Calculations on rhombohedral AsGaOSr (R3m) with r²SCAN yield a calculated band gap of 1.56 eV.
With HSE, we obtain for monoclinic F₆Li₃Lu (C2/m) a calculated band gap of 9.62 eV.
With r2SCAN+rVV10, we obtain for MnP-type MoAs (Pnma) a calculated band gap of 0.00 eV.
With r2SCAN+rVV10, we obtain for CsInTe3 (P21/c) a calculated band gap of 1.13 eV.
Calculations on tetragonal Al₂InN₃ (I4/mmm) with RPBE yield a calculated band gap of 2.10 eV.
With GGA-PBEsol, we obtain for delafossite CuRhO2 (R-3m) (+1.6% biaxial strain in the (0001) plane) a calculated band gap of 0.60 eV. Experimentally, CuRhO2 (R-3m) has an optical gap of 1.9 eV (roughly, at an unstated temperature, by diffuse reflectance, on a powder).
Calculations on rhombohedral ordered Al₀.₅Ga₀.₅N (R3̄m) (fixed ScGaN₂ cell) with HSE yield a calculated band gap of 2.32 eV.
With r2SCAN+U, we obtain for triclinic Co₂F₈Li (P1̄) a calculated band gap of 0.35 eV.
With GW (G0W0 from PBEsol), we obtain for Al4As3P (P-43m) a calculated band gap of 1.84 eV.
With HSE, we obtain for Lu2CI2 (P3m1) a calculated band gap of 1.15 eV.
With HSE, we obtain for tetragonal GaH₄Li (I4₁/a) a calculated band gap of 4.75 eV.
With HSE06@PBE, we obtain for BaAlSiH (P3m1) a calculated band gap of 1.11 eV.
With GGA-PBEsol, we obtain for orthorhombic ordered Si₀.₅Ge₀.₂₅Sn₀.₂₅ (Pmm2) a calculated band gap of 0.00 eV.
With GGA-PBEsol, we obtain for orthorhombic KLiS₆Ta₂ (Cmmm) a calculated band gap of 0.00 eV.
With HSE, we obtain for monoclinic AgCl₅Li₄ (C2/m) a calculated band gap of 5.16 eV.
With HSE, we obtain for rhombohedral O₇V₂Zr (R3̄m) a calculated band gap of 4.03 eV. Experimentally, O7V2Zr (Pa-3) has an optical gap of 2.05 eV (ceramic, 298 K, UV-vis absorption).